RbLiZn2O3 in P42/mnm by r2SCAN => vib. entropy (50 K) 14.7 J/(mol K), vib. entropy (100 K) 48.3 J/(mol K), vib. entropy (200 K) 112.7 J/(mol K), vib. entropy (298 K) 164.5 J/(mol K), vib. entropy (600 K) 273.0 J/(mol K), vib. entropy (1000 K) 359.1 J/(mol K)
Cl2Cs2N2O6Pb in I41/amd, tetragonal by r2SCAN => molar heat capacity at constant volume at 50 K 126 J/(mol K), molar heat capacity at constant volume at 100 K 187 J/(mol K), molar heat capacity at constant volume at 200 K 221 J/(mol K), molar heat capacity at constant volume at 298 K 242 J/(mol K), molar heat capacity at constant volume at 600 K 286 J/(mol K), molar heat capacity at constant volume at 1000 K 307 J/(mol K)
CsSe4Te2Tl in I-42m, tetragonal by r²SCAN+rVV10 => E_hull 84 meV/atom, cohesive energy (E_coh) 2.73 eV per atom, total DOS at the Fermi energy 0.22 per eV per atom, γ_bare 4.08 mJ/(mol K²), density ρ 5.82 g cm⁻³, formation enthalpy with spin-orbit coupling -0.365 eV per atom
PTi2 in Pnma, orthorhombic by r2SCAN => E_hull 0.0 meV/atom, cohesive energy (E_coh) 5.42 eV per atom, total DOS at the Fermi energy 0.80 per eV per atom, γ_bare 5.64 mJ/(mol K²), density ρ 4.77 g cm⁻³ [expt.: PTi2 (phase not stated): density = 4.67 g/cm³ (X-ray)]
AlCo2Ni in I-4m2, tetragonal by PBEsol+DMFT => Sommerfeld parameter γ 65.32 mJ/(mol K²)
Co2SnZn in Fm-3m, cubic by PBEsol+DMFT => Sommerfeld parameter γ 14.124 mJ/(mol K²)
6H-perovskite Ba3Ir2NiO9 by r²SCAN+U => E_hull 10 meV/atom, total DOS at the Fermi energy 0.43 per eV per atom, γ_bare 15.2 mJ/(mol K²), density ρ 8.10 g cm⁻³, formation enthalpy with spin-orbit coupling -1.979 eV per atom
CNVW in P3m1, trigonal, +1.6% uniaxial strain along [11-20], other dimensions held by PBEsol+DMFT => Sommerfeld parameter γ 1.920 mJ/(mol K²)
Mn2Nb4Si5 in Ibam, orthorhombic by r2SCAN => E_hull 23 meV/atom, cohesive energy (E_coh) 5.62 eV per atom, total DOS at the Fermi energy 0.41 per eV per atom, γ_bare 10.7 mJ/(mol K²), density ρ 6.49 g cm⁻³
Br6Ca2Sn in P-31m, trigonal by r²SCAN+rVV10 => molar heat capacity at constant volume at 50 K 114.3 J/(mol K), molar heat capacity at constant volume at 100 K 178.2 J/(mol K), molar heat capacity at constant volume at 200 K 210.6 J/(mol K), molar heat capacity at constant volume at 298 K 217.8 J/(mol K), molar heat capacity at constant volume at 600 K 223.2 J/(mol K), molar heat capacity at constant volume at 1000 K 224.1 J/(mol K)
Cs2KNp2S7 in I4/mmm, tetragonal by r²SCAN+rVV10 => E_hull 118 meV/atom, cohesive energy (E_coh) 4.26 eV per atom, total DOS at the Fermi energy 0.18 per eV per atom, γ_bare 5.0 mJ/(mol K²), density ρ 4.57 g cm⁻³, formation enthalpy with spin-orbit coupling -1.460 eV per atom
CoGe2 (cobalt digermanide) in I4/mcm, tetragonal by PBEsol+DMFT => Sommerfeld parameter γ 3.975 mJ/(mol K²)
NiO9Rh2Sr3 in P-3m1, trigonal by r²SCAN+U => E_hull 6 meV/atom, total DOS at the Fermi energy 0.29 per eV per atom, γ_bare 10.2 mJ/(mol K²), density ρ 6.15 g cm⁻³
TaCu3Zn2 in P4/mmm by r2SCAN => E_hull 53 meV/atom, cohesive energy (E_coh) 3.81 eV per atom, total DOS at the Fermi energy 0.37 per eV per atom, γ_bare 5.22 mJ/(mol K²), density ρ 10.52 g cm⁻³, formation enthalpy with spin-orbit coupling -0.045 eV per atom
AlNOZn in Pmc21, orthorhombic by r²SCAN, harmonic, at constant volume => isochoric heat capacity at 298 K from r2SCAN harmonic lattice dynamics 69.6 J/(mol K)
Ti3CoZn2 in P4/mmm by r2SCAN => E_hull 30 meV/atom, cohesive energy (E_coh) 3.90 eV per atom, total DOS at the Fermi energy 0.50 per eV per atom, γ_bare 7.02 mJ/(mol K²), density ρ 6.25 g cm⁻³
A15 Mo3Sn in Pm-3n by PBEsol+DMFT => Sommerfeld parameter γ 6.428 mJ/(mol K²)
IrNbV2 in Ama2, orthorhombic by r2SCAN => E_hull 55 meV/atom, cohesive energy (E_coh) 6.21 eV per atom, total DOS at the Fermi energy 0.52 per eV per atom, γ_bare 4.96 mJ/(mol K²), density ρ 10.91 g cm⁻³, formation enthalpy with spin-orbit coupling -0.493 eV per atom
AlBaMgZn2 in I4mm, tetragonal by r2SCAN => E_hull 96 meV/atom, cohesive energy (E_coh) 2.20 eV per atom, total DOS at the Fermi energy 0.60 per eV per atom, γ_bare 7.00 mJ/(mol K²), density ρ 4.30 g cm⁻³
AlHfTi in P63/mmc, hexagonal by r²SCAN, harmonic => band-edge frequency ratio f_upper/f_lower of the first phononic bandgap calculated with r2SCAN (1 if no gap exists) 1.05, zero-point vibrational energy (ZPVE) from the r2SCAN meta-GGA 37.4 meV/atom, vibrational contribution to the entropy at 298 K using the r²SCAN functional 90.0 J/(mol K)
Ga4ScTa2 in I4/mmm, tetragonal by r2SCAN => E_hull 38 meV/atom, cohesive energy (E_coh) 4.89 eV per atom, total DOS at the Fermi energy 0.34 per eV per atom, γ_bare 5.60 mJ/(mol K²), density ρ 9.51 g cm⁻³, formation enthalpy with spin-orbit coupling -0.422 eV per atom
Co4Ir3Ti in I4/mmm, tetragonal, at 9 GPa by PBEsol+DMFT => Sommerfeld parameter γ 131.28 mJ/(mol K²)
Ca2YZn6 in P6/mmm, hexagonal by r2SCAN => E_hull 35 meV/atom, cohesive energy (E_coh) 2.23 eV per atom, total DOS at the Fermi energy 0.72 per eV per atom, γ_bare 15.30 mJ/(mol K²), density ρ 4.97 g cm⁻³
MnSiTb in P4/nmm, tetragonal by r2SCAN => E_hull 0.0 meV/atom, total DOS at the Fermi energy 0.41 per eV per atom, γ_bare 2.88 mJ/(mol K²), density ρ 6.91 g cm⁻³, non-4f contribution to the total magnetic moment 0.00 μB per formula unit
Y3NS2 in Immm by r2SCAN => E_hull 67 meV/atom, cohesive energy (E_coh) 5.94 eV per atom, total DOS at the Fermi energy 0.33 per eV per atom, γ_bare 4.68 mJ/(mol K²), density ρ 5.04 g cm⁻³
MgO in Fm-3m by r2SCAN => mean atomic volume Vat (T = 300 K) 9.44 Å3/atom, theoretical density at a temperature of 300 K 3.54 g cm⁻³, static bulk modulus 167 GPa, incompressibility at 0 K 160 GPa, incompressibility at room temperature 158 GPa, heat capacity at constant pressure (T = 300 K) 37.6 J/(mol K) [expt.: volume = 9.34 Å³/atom (diffraction), density = 3.6 g/cm³ (periclase, specific gravity), bulk modulus = 160 GPa (periclase, isothermal), heat capacity = 37.8 J/(mol K) (periclase, 298 K)]
La4RhSb in C2/c, monoclinic by r2SCAN => E_hull 102 meV/atom, cohesive energy (E_coh) 4.71 eV per atom, total DOS at the Fermi energy 0.72 per eV per atom, γ_bare 10.14 mJ/(mol K²), density ρ 6.98 g cm⁻³, formation enthalpy with spin-orbit coupling -0.755 eV per atom
Ag4Au5Mg in P4/mmm, tetragonal by r2SCAN => E_hull 35 meV/atom, cohesive energy (E_coh) 3.20 eV per atom, total DOS at the Fermi energy 0.26 per eV per atom, γ_bare 6.1 mJ/(mol K²), density ρ 13.63 g cm⁻³, formation enthalpy with spin-orbit coupling -0.164 eV per atom
Ge2Mg5Sr in Immm, orthorhombic by r2SCAN => E_hull 43 meV/atom, cohesive energy (E_coh) 2.59 eV per atom, total DOS at the Fermi energy 0.28 per eV per atom, γ_bare 5.28 mJ/(mol K²), density ρ 3.15 g cm⁻³
B2BaLaPt8 in P6/mmm, hexagonal by r2SCAN => E_hull 13 meV/atom, cohesive energy (E_coh) 6.09 eV per atom, total DOS at the Fermi energy 0.28 per eV per atom, γ_bare 7.8 mJ/(mol K²), density ρ 15.07 g cm⁻³, formation enthalpy with spin-orbit coupling -0.739 eV per atom
As4NbTa3 in C2, monoclinic by PET-OMAD-S (machine-learned potential) => mean linear thermal expansivity at room temperature 6.800 ×10⁻⁶ K⁻¹, heat-capacity-weighted average of the mode Grüneisen parameters at room temperature 1.548, CP(T = 300 K) 187.04 J/(mol K), entropy at 298.15 K 243.60 J/(mol K)
CaCo3Fe5O24Sr7 in Cm, monoclinic by r²SCAN+U => E_hull 33 meV/atom, total DOS at the Fermi energy 0.11 per eV per atom, γ_bare 10.8 mJ/(mol K²), density ρ 5.47 g cm⁻³